Within DFT (r2SCAN), monoclinic Sn2OF5 (C2/m) is found to have an implicit (volume expansion) part of the temperature derivative of the energy gap at 300 K of 0.09 meV/K, a lattice expansion contribution to the zero-point renormalization of the band gap of 14 meV and a thermal expansion contribution to the band gap renormalization at 300 K (including zero-point expansion) of 36 meV.

triclinic CuRuO3F (P-1) was studied in r2SCAN+U, where its formation enthalpy equals -1.19 eV per atom.

Within hybrid DFT (HSE06), tetragonal ordered MgS0.8Te0.2 (I-4m2) (+2% isotropic strain within the (001) plane) is found to have a calculated smallest valence-to-conduction band gap at the same k-point of 2.979 eV.

cubic Y3Co6Ga2 (Im-3m) was studied in DFT (r2SCAN), where its net spin moment equals 0.67 μB per atom.

Within PBEsol+D3, trigonal MgHg5S2Te4 (P3m1) (+2.4% (0001) biaxial strain, out-of-plane dimension fixed) is found to have an energy difference ΔE with respect to the unstrained lattice of 13.83 meV per atom and a mean in-plane stress (negative in compression) of 2.976 GPa.

Within HSE06 + SOC, electrons in Cu2Al2Se3S (C2) is found to have a Seebeck coefficient S at T = 900 K and doping concentration 1e+18 cm⁻³ of -438 μV/K, a Seebeck coefficient S at T = 900 K and doping concentration 1e+19 cm⁻³ of -249 μV/K and a Seebeck coefficient S at T = 900 K and doping concentration 1e+20 cm⁻³ of -124 μV/K.

Within r2SCAN+D3(BJ), trigonal Ti5SSe8Te (P3m1) is found to have a density of 5.178 g cm⁻³, a mean distance to the closest neighbouring atom of 2.542 Å, an a of 3.539 Å, a unit-cell edge length c of 30.47 Å and a mean distance d_avg of the 6 nearest atoms from the Ti site of 2.556 Å.

H_i diffusion in zinc monosulfide (zinc-blende, singly negative) was studied in DFT (r2SCAN) (remark: this method missed its lab check), where its barrier to long-range migration in 3D equals 1.11 eV.

Within revTPSS, chalcopyrite silver gallium ditelluride is found to have an atomic volume of 30.5 Å3/atom. In the lab, it shows a volume of 29.51 Å³/atom (diffraction).

Within DFT (r2SCAN), triclinic BaCrMoTe4 (P1) is found to have a formation enthalpy of -0.81 eV per atom.

Ca4AsNSe (I4mm) was studied in DFT (r2SCAN), where its largest phonon frequency in the Brillouin zone equals 534 1/cm, its highest zone-center longitudinal optical phonon frequency equals 507 1/cm, its average phonon frequency equals 194 1/cm, its Debye temperature from the first moment of the phonon density of states equals 372 K, its largest frequency gap in the phonon band structure equals 0 1/cm and its E_ZPE equals 36.1 meV per atom.

Within hybrid DFT (HSE06), monoclinic Sr2FeAuO6 (C2/m) is found to have an optical dielectric constant of 7.67, an optical index n of 2.77, a refractive index anisotropy (Δn) of 0.043, a sub-bandgap reflectance of 0.220 and an electronic part of the polarisability (α_el) of 20.3 Å³ per formula unit.

Within hybrid DFT (HSE06), rhombohedral B3AlAsSb3 (R3m) is found to have a density of states within about 0.2 eV of the Fermi energy of 0.107 states/eV per atom.

Within r2SCAN with HSE06 band edges, a Ga_Sr center in tetragonal SrGaAlS4 (P4/nbm) (remark: further charges may be stable) is found to have a (+/-) defect level above the top of the valence band of 1.40 eV and a (+/-) defect level below the bottom of the conduction band of 2.34 eV.

Within r2SCAN+U shifted to the HSE06 gap, monoclinic LiAg3Mn2O6 (C2/m) is found to have a refractive index n for 589 nm light polarised normal to (001) of 2.91, a n_a(589 nm) of 3.06 and an index of refraction for b-polarized light (589 nm) of 3.07.

Within DFT (r2SCAN), GdTiGe (I4/mmm) is found to have a largest phonon frequency in the Brillouin zone of 263 1/cm, an average phonon frequency of 153 1/cm, a Debye temperature from the first moment of the phonon density of states of 294 K, a largest frequency gap in the phonon band structure of 0 1/cm, an E_ZPE of 28.5 meV per atom and a constant-volume specific heat (Cv, 298 K) of 0.256 J g⁻¹ K⁻¹.

The (12-2) surface of K6Pb2O5 (P-1) (ending in O over K6Pb2O4, from the bulk band edges) was studied in hybrid DFT (HSE06), where its surface ionisation energy equals 3.68 eV.

Zr2Si on ZnO(0001) was studied in DFT (r2SCAN), where its interfacial energy σ equals -6.27 J/m^2.

tetragonal BaSrCaFeO6 (P4/nmm) was studied in DFT (r2SCAN), where its density equals 5.147 g cm⁻³, its mean distance to the closest neighbouring atom equals 2.073 Å, its a equals 5.752 Å and its unit-cell edge length c equals 8.130 Å.

Within r2SCAN with HSE06 band edges, Al on Sn's site in In2SnO5 (Cmcm) (in the growth that favours it most) (remark: further charges may be stable) is found to have a defect formation energy of the 0 charge state for E_F at the valence band edge of 1.98 eV and a defect formation energy of the -1 charge state for E_F at the valence band edge of 3.40 eV.

Within hybrid DFT (HSE06), rhombohedral Al3C (R-3m) (remark: doubtful: it includes the strain energy of another functional's geometry) is found to have a formation enthalpy of -0.02 eV per atom.

orthorhombic Li2CuTaS4 (Pmn21) was studied in DFT (r2SCAN), where its calculated minimum vertical band gap in the presence of SOC equals 1.89 eV.

monoclinic NiMn2Cl6 (C2/m) was studied in r2SCAN+U+rVV10, where its Mn quadrupolar coupling constant C_Q (absolute value) equals 7.15 MHz and its highest-frequency Mn NQR line equals 2.09 MHz.

Within r2SCAN with HSE06 band edges, a Mg_Y center in triclinic Y4Hf3O12 (P-1) (2i site at (0.11, 0.13, 0.4)) is found to have a ZPL energy for electron capture by the 0 charge state of 4.81 eV, a reorganization energy for electron capture by the q = 0 defect of 1.38 eV, an average phonon energy for electron capture in charge state 0 of 51 meV, a lower bound on the Huang–Rhys factor S for electron capture in charge state 0 of 26.9, a configuration-coordinate crossing-point barrier for electron capture by the 0 charge state of 2.14 eV and a photoluminescence peak energy for radiative recombination of a conduction-band electron with the defect in charge state 0 of 3.43 eV.

monoclinic NaTi2Cl6 (C2/m) was studied in r2SCAN+U, where its bulk/shear modulus ratio equals 1.92, its v_l equals 4.13 km/s, its transverse sound velocity equals 2.29 km/s, its average sound velocity equals 2.55 km/s, its T_D equals 264 K and its glass limit of κ_lat equals 0.58 W/mK.

orthorhombic Zr6Tc5Pt (Immm) was studied in Eliashberg theory (on r2SCAN's linear response, with PBEsol's spin-orbit correction), where its electronic heat capacity coefficient calculated with r2SCAN, after any correction for spin-orbit interaction equals 22.60 mJ/(mol K²), its superconducting transition temperature from anisotropic Eliashberg theory in r2SCAN, including any correction for spin-orbit coupling equals 0.0 K, its λ_ep equals 0.31, its superconducting critical temperature T_c from the isotropic Eliashberg equations equals 0.0 K, its λ × mean-squared phonon energy from r2SCAN (SOC correction included, if any) equals 135 meV² and its r2SCAN logarithmically averaged phonon energy ħω_log, with the spin-orbit coupling correction if any equals 19.4 meV.

tetragonal ordered NaBr0.75I0.25 (I-42m) was studied in DFT (PBEsol) (remark: doubtful), where its directionally averaged hole effective mass (harmonic mean) equals 2.891 m_0.

trigonal InGaTe (P3m1) (under uniaxial strain of -1% in the [0001] direction) was studied in HISS+SOC, where its density of states within about 0.2 eV of the Fermi energy equals 0.232 states/eV per atom, its mean Fermi velocity ⟨v_F⟩ equals 7.777 10⁵ m/s, its energy difference ΔE with respect to the unstrained lattice equals 0.178 meV per atom and its uniaxial tensile stress (negative in compression) equals -0.187 GPa.

trigonal Mn2AlO6 (P-31m) was studied in r2SCAN+U, where its per-atom electron population of the occupied Mn(3d) states equals 4.8, its Mn 3d-band center vs. E_F (occupied states) equals -4.38 eV, its per-atom electron population of the occupied Al(3p) states equals 0.6, its Al 3p-band center vs. E_F (occupied states) equals -4.87 eV, its per-atom electron population of the occupied O(2p) states equals 4.9 and its O 2p-band center vs. E_F (occupied states) equals -3.37 eV.

Within r2SCAN+rVV10, trigonal TlCrTe2 (P-3m1) is found to have a Te 5s-band center vs. E_F (occupied states) of -11.47 eV, a per-atom electron population of the occupied Te(5p) states of 4.4 and a Te 5p-band center vs. E_F (occupied states) of -2.97 eV.

Within DFT (r2SCAN), orthorhombic TiMo15 (Cmmm) is found to have an electric field gradient V_zz at Ti of -0.34 ×10²¹ V/m², an electric field gradient asymmetry η at the titanium nucleus of 0.20, a Ti quadrupolar coupling constant C_Q (absolute value) of 2.00 MHz and a highest-frequency Ti NQR line of 0.427 MHz.

Within DFT (r2SCAN), orthorhombic ScTa2C3 (Immm) is found to have an ε″ (interband, 3 eV) of 11 and an ε″ (interband, 5 eV) of 11.